Computed values

At the a learned potential, harmonic, on a structure that the potential relaxed and DFT didn't level, rhombohedral VNa$_{3}$O$_{4}$ (R3c) shows an upper-to-lower edge frequency ratio of the lowest phonon band gap (machine-learning potential, 1 if no gap) of 1.18, a vibrational zero-point energy calculated with a machine learning force field of 61.2 meV atom⁻¹ and a vibrational contribution to the entropy at T = 298 K (ML potential) of 183.2 J/(mol K). Measurements on VNa3O4 (phase not stated) find a standard entropy of 189.6 J/(mol K) (298 K).
According to PET-OMAD-S (machine-learned potential), cubic Sr$_{3}$BaCl$_{8}$ (Pm$\bar{3}$m) has an average linear thermal expansion coefficient at room temperature of 23.95 ppm/K, a mean Gruneisen parameter ⟨γ⟩ (300 K) of 1.849, an isobaric heat capacity C$_{p}$ at room temperature of 300.6 J/(mol K) and an entropy at 298.15 K of 472.9 J/(mol K).
According to r2SCAN+rVV10, harmonic, at constant volume, monoclinic IO$_{2}$ (P2$_{1}$/c) has a harmonic heat capacity C$_{V}$ at 298 K (r2SCAN) of 2.38 k_B per atom.
At the GGA-PBEsol level, hexagonal HfB$_{2}$ shows a min. optical phonon freq. at Γ (imag. as negative) of 450.8 cm^-1, an average linear thermal expansion coefficient at room temperature of 4.687 ppm/K, an α$_{⊥c}$(300 K) of 3.953 ppm/K, a linear expansion coefficient α$_{∥c}$ at room temperature of 6.154 ppm/K, a mean Gruneisen parameter ⟨γ⟩ (300 K) of 1.358 and an isobaric heat capacity C$_{p}$ at room temperature of 48.39 J/(mol K). In experiments on it, the linear thermal expansion coefficient is 5.73 10⁻⁶/K (293 to 1373 K), the linear thermal expansion coefficient is 5.2 10⁻⁶/K (in the basal plane, 300 K, high-temperature X-ray powder diffraction), the linear thermal expansion coefficient is 6.81 10⁻⁶/K (polycrystal, along c, 298 to 1023 K, high-temperature X-ray diffraction) and the heat capacity is 49.44 J/(mol K) (295.76 K, zone-refined sample).
According to GGA-PBEsol, tetragonal Ni$_{2}$CaSi$_{2}$ (I4/mmm) has a min. optical phonon freq. at Γ (imag. as negative) of 141.4 cm^-1, an average linear thermal expansion coefficient at room temperature of 11.77 ppm/K, a mean Gruneisen parameter ⟨γ⟩ (300 K) of 1.616, an isobaric heat capacity C$_{p}$ at room temperature of 114.95 J/(mol K) and an entropy at 298.15 K of 131.05 J/(mol K).
According to PET-OMat, harmonic, at constant volume, on a structure that the potential relaxed and DFT didn't, SrCoTe2O6 (P21) has a constant-volume heat capacity C$_{V}$ at 298 K (MLIP, harmonic approximation) of 206 J/(mol K).
According to PET-OMAD, quasi-harmonic to first order, at constant pressure, on a structure that the potential relaxed and DFT didn't, CaZn (Pm-3m) has a heat capacity at constant pressure at 300 K by a learned potential of 49.4 J/(mol K).
According to GGA-PBEsol, tetragonal Ni$_{2}$YSi$_{2}$ (I4/mmm) has a min. optical phonon freq. at Γ (imag. as negative) of 139.6 cm^-1, an average linear thermal expansion coefficient at room temperature of 9.729 ppm/K, a mean Gruneisen parameter ⟨γ⟩ (300 K) of 1.680, an isobaric heat capacity C$_{p}$ at room temperature of 114.35 J/(mol K) and an entropy at 298.15 K of 133.10 J/(mol K).
At the PET-OMAD-S (machine-learned potential) level, cubic Ni$_{4}$LuY$_{3}$Sb$_{4}$ (P$\bar{4}$3m) shows an average linear thermal expansion coefficient at room temperature of 11.41 ppm/K, a mean Gruneisen parameter ⟨γ⟩ (300 K) of 1.715, an isobaric heat capacity C$_{p}$ at room temperature of 291.0 J/(mol K) and an entropy at 298.15 K of 421.1 J/(mol K).
According to a learned potential, harmonic, on a structure that the potential relaxed and DFT didn't, monoclinic SnNiKO$_{4}$ (C2) has an upper-to-lower edge frequency ratio of the lowest phonon band gap (machine-learning potential, 1 if no gap) of 1.05, a vibrational zero-point energy calculated with a machine learning force field of 66.4 meV atom⁻¹ and a vibrational contribution to the entropy at T = 298 K (ML potential) of 134.4 J/(mol K).
According to GGA-PBEsol, rock-salt PbTe (Fm-3m) has an average linear thermal expansion coefficient at room temperature of 18.64 ppm/K, a mean Gruneisen parameter ⟨γ⟩ (300 K) of 2.075, an isobaric heat capacity C$_{p}$ at room temperature of 51.10 J/(mol K) and an entropy at 298.15 K of 109.20 J/(mol K). As measured, it has a linear thermal expansion coefficient of 19.8 10⁻⁶/K (300 K), a Grüneisen parameter of 2.03 (rocksalt, temperature-independent value, diffraction), a heat capacity of 50.6 J/(mol K) (single crystal) and a standard entropy of 110 J/(mol K) (298.15 K, evaluated compilation).
At the PET-OMAD-S (machine-learned potential) level, antifluorite K$_{2}$S shows a min. optical phonon freq. at Γ (imag. as negative) of 125.0 cm^-1, an average linear thermal expansion coefficient at room temperature of 32.18 ppm/K, a mean Gruneisen parameter ⟨γ⟩ (300 K) of 1.568, an isobaric heat capacity C$_{p}$ at room temperature of 75.72 J/(mol K) and an entropy at 298.15 K of 119.16 J/(mol K). Experimentally, it has a heat capacity of 74.68 J/(mol K) (298.15 K).
According to r2SCAN, harmonic, orthorhombic VLiN$_{2}$ (Pna2$_{1}$) has an upper-to-lower edge frequency ratio of the lowest phonon band gap (r2SCAN, 1 if no gap) of 1.22, a zero-point vibrational energy (ZPVE) from the r2SCAN meta-GGA of 80.6 meV atom⁻¹ and a S$_{vib}$(298 K, r2SCAN) of 59.2 J/(mol K).
According to GGA-PBEsol, trigonal Pb$_{3}$Se$_{2}$Te (P$\bar{3}$m1) has a min. optical phonon freq. at Γ (imag. as negative) of 44.39 cm^-1, an average linear thermal expansion coefficient at room temperature of 18.56 ppm/K, an α$_{⊥c}$(300 K) of 18.84 ppm/K, a linear expansion coefficient α$_{∥c}$ at room temperature of 17.99 ppm/K, a mean Gruneisen parameter ⟨γ⟩ (300 K) of 2.068 and an isobaric heat capacity C$_{p}$ at room temperature of 152.76 J/(mol K).
At the a learned potential, harmonic, at constant volume, on a structure that the potential relaxed and DFT didn't level, KCu3Te3 (Pm-3n) (element: K) shows a constant-volume heat capacity C$_{V}$ at 298 K (MLIP, harmonic approximation) of 169.4 J/(mol K).
At the r2SCAN, harmonic level, triclinic MoLiO$_{2}$ (P$\bar{1}$) shows an upper-to-lower edge frequency ratio of the lowest phonon band gap (r2SCAN, 1 if no gap) of 1, a zero-point vibrational energy (ZPVE) from the r2SCAN meta-GGA of 73.3 meV atom⁻¹ and a S$_{vib}$(298 K, r2SCAN) of 58.4 J/(mol K).
At the PBEsol, harmonic, at constant volume level, SrPrCrO4 (I4mm) shows a vibrational heat capacity at 298 K from PBEsol harmonic phonon calculations of 141.4 J/(mol K).
According to GGA-PBE, cubic LiH (Fm$\bar{3}$m) (remark: doubtful) has an average linear thermal expansion coefficient at room temperature of 30.30 ppm/K, a mean Gruneisen parameter ⟨γ⟩ (300 K) of 1.162, an isobaric heat capacity C$_{p}$ at room temperature of 28.24 J/(mol K) and an entropy at 298.15 K of 19.030 J/(mol K). Experimentally, it has a linear thermal expansion coefficient of 47.5 10⁻⁶/K (polycrystal, 300 to 644 K, mean, pressed rods, dilatometry), a heat capacity of 29 J/(mol K) (298 K) and a standard entropy of 20 J/(mol K) (cubic).
According to PET-MAD, harmonic (on a structure that the potential relaxed and DFT didn't), monoclinic C$_{2}$NCl$_{5}$ (P2$_{1}$/m) has an upper-to-lower edge frequency ratio of the lowest phonon band gap (machine-learning potential, 1 if no gap) of 1.87, a vibrational zero-point energy calculated with a machine learning force field of 64.9 meV atom⁻¹, a vibrational contribution to the entropy at T = 298 K (ML potential) of 283.2 J/(mol K) and a constant-volume heat capacity C$_{V}$ at 298 K (MLIP, harmonic approximation) of 156.8 J/(mol K).
According to GGA-PBEsol, xenotime YPO$_{4}$ has an entropy at 298.15 K of 93.60 J/(mol K). Measurements on it find a standard entropy of 93.84 J/(mol K) (298.15 K, experimental value quoted from Gavrichev et al. 2010).
According to PBEsol, quasi-harmonic to first order, at constant pressure, with the electrons' part, if any, orthorhombic Au$_{3}$Ra$_{2}$Ge$_{5}$ (Ibam) has a heat capacity at constant pressure at 300 K by PBEsol of 254 J/(mol K).
According to PET-OMAD-S (machine-learned potential), rhombohedral ZnBa (R$\bar{3}$m) has an average linear thermal expansion coefficient at room temperature of 22.45 ppm/K, a mean Gruneisen parameter ⟨γ⟩ (300 K) of 1.221, an isobaric heat capacity C$_{p}$ at room temperature of 50.58 J/(mol K) and an entropy at 298.15 K of 106.16 J/(mol K).
According to harmonic phonons (r2SCAN+U, with PBEsol+U's Born charges), alpha-Fe$_{2}$O$_{3}$ (R$\bar{3}$c) has a high-to-low edge ratio of the lowest vibrational band gap in r2SCAN with a Hubbard U correction (1 if no gap exists) of 1, a vibrational zero-point energy at the r2SCAN+U level of 67.5 meV atom⁻¹, a vibrational contribution to the entropy at T = 298 K from r2SCAN with a Hubbard U correction of 85.0 J/(mol K) and a r2SCAN+U harmonic constant-volume heat capacity at 298 K of 95.5 J/(mol K). In experiments on it, the standard entropy is 87.4 J/(mol K) (from free-energy function at 298.15 K) and the heat capacity is 103.9 J/(mol K) (298.15 K).
At the GGA-PBEsol level, face-centered cubic Li shows an average linear thermal expansion coefficient at room temperature of 37.34 ppm/K, a mean Gruneisen parameter ⟨γ⟩ (300 K) of 0.827, an isobaric heat capacity C$_{p}$ at room temperature of 23.49 J/(mol K) and an entropy at 298.15 K of 26.23 J/(mol K). Experiment gives Li (Im-3m) a linear thermal expansion coefficient of 46 10⁻⁶/K (298 K, CRC Handbook value), a heat capacity of 24.6 J/(mol K) (293 K) and a standard entropy of 29.09 J/(mol K) (298 K). Experiment gives Li (bcc, Im-3m) a Grüneisen parameter of 0.9.
According to a learned potential, harmonic, at constant volume, on a structure that the potential relaxed and DFT didn't, orthorhombic TlRbP$_{2}$Se$_{6}$ (Imm2) (element: Tl) has a constant-volume heat capacity C$_{V}$ at 298 K (MLIP, harmonic approximation) of 230 J/(mol K).
According to GGA-PBEsol, InScN2 (R3m) has a min. optical phonon freq. at Γ (imag. as negative) of 106.2 cm^-1, a direction-averaged optical dielectric constant of 7.082, an average linear thermal expansion coefficient at room temperature of 3.561 ppm/K, a mean Gruneisen parameter ⟨γ⟩ (300 K) of 0.703, an isobaric heat capacity C$_{p}$ at room temperature of 76.72 J/(mol K) and an entropy at 298.15 K of 78.48 J/(mol K).
According to PET-OMAD-S (machine-learned potential), trigonal ZrHf$_{2}$C$_{3}$ (P$\bar{3}$m1) has an entropy at 298.15 K of 117.84 J/(mol K).
According to PET-MAD, harmonic (on a structure that the potential relaxed and DFT didn't), rhombohedral Tl$_{3}$Sb$_{4}$O$_{12}$ (R$\bar{3}$) has an upper-to-lower edge frequency ratio of the lowest phonon band gap (machine-learning potential, 1 if no gap) of 1.08, a vibrational zero-point energy calculated with a machine learning force field of 62.3 meV atom⁻¹, a vibrational contribution to the entropy at T = 298 K (ML potential) of 456 J/(mol K) and a constant-volume heat capacity C$_{V}$ at 298 K (MLIP, harmonic approximation) of 367 J/(mol K).
According to r2SCAN+rVV10, harmonic, at constant volume, tetragonal CuLiK$_{2}$Te$_{2}$ (P$\bar{4}$m2) (element: Cu) has a harmonic heat capacity C$_{V}$ at 298 K (r2SCAN) of 142.8 J/(mol K).
According to PET-OMAD-S (machine-learned potential), omega-phase Ti has a min. optical phonon freq. at Γ (imag. as negative) of 112.4 cm^-1, an average linear thermal expansion coefficient at room temperature of 14.02 ppm/K, an α$_{⊥c}$(300 K) of 7.241 ppm/K, a linear expansion coefficient α$_{∥c}$ at room temperature of 27.58 ppm/K, a mean Gruneisen parameter ⟨γ⟩ (300 K) of 1.819 and an isobaric heat capacity C$_{p}$ at room temperature of 23.82 J/(mol K). In experiments on it, the linear thermal expansion coefficient is 8.36 10⁻⁶/K (polycrystal, 300 K, X-ray diffraction), the linear thermal expansion coefficient is 8.44 10⁻⁶/K (polycrystal, in the basal plane, 300 K, X-ray diffraction) and the linear thermal expansion coefficient is 8.25 10⁻⁶/K (polycrystal, along c, 300 K, X-ray diffraction). In experiments on Ti (P63/mmc), the Grüneisen parameter is 1.09. In experiments on Ti (phase not stated), the heat capacity is 25 J/(mol K) (293 K, labelled c_v in source).
At the GGA-PBEsol level, trigonal AlAg (P$\bar{3}$m1) shows an entropy at 298.15 K of 71.18 J/(mol K).
At the harmonic phonons (r2SCAN+U, with PBEsol+U's Born charges) level, monoclinic MnNi$_{3}$O$_{4}$ (C2/m) shows a vibrational contribution to the entropy at T = 298 K from r2SCAN with a Hubbard U correction of 156.0 J/(mol K), a lowest phonon frequency at cell-doubling wave vectors (r2SCAN+U, negative if imaginary) of 112 cm^-1, a high-to-low edge ratio of the lowest vibrational band gap in r2SCAN with a Hubbard U correction (1 if no gap exists) of 1, a max. phonon frequency at q = 0 (r2SCAN+U, without NAC) of 532 cm^-1, a lowest phonon frequency ω$_{min}$ in r2SCAN+U (negative if imaginary, otherwise set to 0) of 0 cm^-1 and a lowest optical phonon frequency at Γ from r2SCAN+U (negative if imaginary) of 166 cm^-1.